Calculated properties

When Co2 In1 Nd1 in Pmma, no. 51 is calculated with GGA-PBEsol, the EPC constant λ for minority-spin electrons is 1.21 and the transport EPC parameter in the minority spin channel is 1.25.
We ran r²SCAN on Ba1 In1 Ir1 Zn2 in P4/mmm, no. 123 (remark: metallic, and in good metals electrons carry most of the heat) and found that its K/G is 2.52, its vl is 3.84 km/s, its vt is 1.96 km/s, its mean sound speed is 2.19 km/s, its TD is 224 K and its theoretical minimum κL is 0.51 W m⁻¹ K⁻¹.
When HfCuGe in P63/mmc is calculated with r²SCAN, the heat of formation is -0.5 eV per atom.
We ran HSE on karrooite (magnesium dititanate) in Cmcm, no. 63 and found that its ε∞ is 4.30, its refractive index (RI) is 2.07, its birefringence is 0.108, its sub-bandgap reflectance is 0.122 and its electronic polarizability volume is 11.3 Å³ per formula unit. As measured, MgTi2O5 (Cmcm) has a refractive index of 2.11 (at 589 nm, least principal value).
When Ba2RuIrGe2 in P-4m2 is calculated with r2SCAN+rVV10, the real part of the dielectric constant at a wavelength of 633 nm is 2.5 and the imaginary dielectric function ε2(633 nm) is 10.
When Ce1 Cu1 Sr1 Te3 in Cmcm, no. 63 is calculated with r2SCAN+rVV10, the mean atomic volume is 31 Å3/atom.
When barium pyrovanadate (Ba2V2O7) in P-1, no. 2 is calculated with r²SCAN, the ε∞ is 3.41, the ionic permittivity is 6.76, the refractive index (RI) is 1.85, the birefringence is 0.055, the sub-bandgap reflectance is 0.088 and the electronic polarizability volume is 19.2 Å³ per formula unit.
We ran r2SCAN+U on Ga1 O3 V1 in P-1, no. 2 and found that its bulk modulus is 176 GPa.
We ran HSE on chromium arsenate (CrAsO4) in Cmcm, no. 63 and found that its size of the largest magnetic moment inside any chromium atomic sphere is 2.43 μ_B.
When Cl on O's site in Ca2GeO4 in Pnma (site 8d at 0.16 0.54 0.28) is calculated with r2SCAN with HSE06 band edges, the zero-phonon line (ZPL) for hole capture at q = -1 is 3.75 eV, the relaxation energy for hole capture in charge state -1 is 1.37 eV, the average vibrational quantum for hole capture by a center of charge -1 is 55 meV, the HR factor S, lower limit (h⁺ capture, charge state -1) is 25.1, the ΔEb (classical, nonradiative hole capture, q = -1) is 1.04 eV and the emission maximum assuming radiative hole capture by a center of charge -1 is 2.39 eV.
We ran r²SCAN on Ga2 Mg9 Sr1 in I41/amd, no. 141 and found that its mean Bader charge on strontium atoms is 1.29 e and its mean Bader charge on gallium atoms is -3.89 e.
We ran GGA-PBEsol on O4 Sc7 Zr1 in R3m, no. 160 and found that its net magnetic moment μ is 0.0 Bohr magnetons per atom.
When Cr1 Sb2 Zr6 in P-62m, no. 189 is calculated with r2SCAN + SOC, the μ_orb of Cr (spins ∥ b) is -0.037 μ_B.
We ran r2SCAN+rVV10 on PtAu2Bi4 in Cmmm and found that its Pt 5d projected DOS at the Fermi level (states/eV per Pt atom) is 0.33, its Au 5d projected DOS at the Fermi level (states/eV per Au atom) is 0.10, its Bi 6s projected DOS at the Fermi level (states/eV per Bi atom) is 0.036 and its Bi 6p projected DOS at the Fermi level (states/eV per Bi atom) is 0.51.
We ran r2SCAN+rVV10 on Cs4 Pd1 in P4/mcc, no. 124 and found that its calculated density is 2.92 g/cm3, its cohesive energy (E_coh) is 1.43 eV per atom and its N(EF) is 0.411 per eV per atom.
When B3 N2 P1 in Imm2, no. 44 is calculated with AM05, the polycrystalline shear wave velocity is 8.728 km/s and the Debye temperature from elastic constants is 1449 K.
When SrAu2ZnGe in Imm2 is calculated with r²SCAN, the DOS at EF is 0.35 per eV per atom.
When Se2 Te2 W1 Zr1 in P-3m1, no. 164 is calculated with rev-vdW-DF2, the mean atomic volume is 24 Å3/atom.
When F8 Mn1 Sb2 in C2/m, no. 12 is calculated with r2SCAN+U+rVV10, the hull distance is 12 meV atom⁻¹, the calculated density is 4.65 g/cm3 and the formation energy E_f calculated with spin–orbit coupling (SOC) is -2.592 eV per atom.
When a Zn_{Se} center in ordered Mg0.5Zn0.5Se in Cm, no. 8 (Wyckoff site 2a, x = 0.93, y = 0, z = 0.32) is calculated with r2SCAN+rVV10 with HSE06 band edges (remark: further charges may be stable), the (1+/2+) level relative to the valence band maximum is 1.36 eV, the (1+/2+) level's depth below the conduction band minimum is 1.64 eV, the (0/1+) level relative to the valence band maximum is 1.61 eV, the (0/1+) level's depth below the conduction band minimum is 1.38 eV, the (1-/0) level relative to the valence band maximum is 2.64 eV and the (1-/0) level's depth below the conduction band minimum is 0.36 eV.
We ran r2SCAN+rVV10 shifted to the HSE06 gap on B1 K3 Se3 in C2/c, no. 15 and found that its 589 nm index of refraction with vibration direction nearly normal to (001) is 1.84, its n (E ∥ b, λ = 589 nm) is 2.09 and its n(589 nm) at 3° from the a axis is 2.11.
When EuNiO3 in Pnma is calculated with r2SCAN+U, the Eu 5d electron count per atom (filled states) is 1.1, the normalized first moment of the occupied Eu 5d projected density of states about EF is -3.52 eV, the Eu 4f electron count per atom (filled states) is 6.2, the normalized first moment of the occupied Eu 4f projected density of states about EF is -1.22 eV, the Ni 3d electron count per atom (filled states) is 8.0 and the normalized first moment of the occupied Ni 3d projected density of states about EF is -3.81 eV.
When Ba1 Ca1 Co2 F8 in P-1, no. 2 is calculated with r2SCAN+U, the bandgap pressure coefficient αP is 4.0 meV/GPa, the calculated ∂Eg/∂(ln V) is -0.23 eV, the calculated derivative of the smallest direct gap with respect to ln V is 0.05 eV, the d(log moment)/d(log volume) is 0.01 and the bulk modulus (K) is 58.1 GPa.
When Cl4 F2 Lu1 Y1 in C2, no. 5 is calculated with r²SCAN, the average ε∞ is 3.304 and the directionally averaged long-wavelength refractive index is 1.818.
We ran r²SCAN on Hf1 La1 N3 Zr1 in P21/m, no. 11 and found that its unscreened intraband plasma energy is 2.30 eV, its minimum unscreened ħω_p over polarizations is 2.24 eV, its lowest plasmon energy is 13.56 eV, its solar absorptivity of the opaque material is 59 %, its visible light transmittance of a 10 nm film is 58 % and its hyperbolic bandwidth is 0.00 eV.
We ran r2SCAN+U on Cl8 K2 Tl1 U1 in P2/m, no. 10 and found that its net magnetic moment μ is 0.1 Bohr magnetons per atom.
We ran r2SCAN+rVV10 on aluminum oxyfluoride (AlOF) in Pnma, no. 62 and found that its G is 69 GPa and its Young's modulus of elasticity is 170 GPa.
We ran r²SCAN on tongbaite (chrome carbide) and found that its rms vibrational amplitude of chromium along a single axis at T = 298 K is 0.054 angstrom and its rms vibrational amplitude of carbon along a single axis at T = 298 K is 0.066 angstrom.
We ran vdW-DF3-opt2 on CdCl2-type nickel iodide and found that its spin moment of nickel is 1.18 μ_B. Measurements on it find an ordered moment of 1.6 μB (for Ni, at 4.2 K).
When Al1 Sr2 Zn3 in Cm, no. 8 is calculated with r²SCAN, the average Bader volume per Sr atom is 20.3 Å3, the average Bader volume per Zn atom is 26.4 Å3 and the average Bader volume per Al atom is 24.7 Å3.
When Ba1 Cr1 O4 Sr1 in P21/m, no. 11 is calculated with HSE, the calculated band gap is 3.5 eV.
We ran r2SCAN+rVV10 on Sb2 Zn1 in I-42d, no. 122 and found that its G is 19 GPa and its Young's modulus of elasticity is 50 GPa.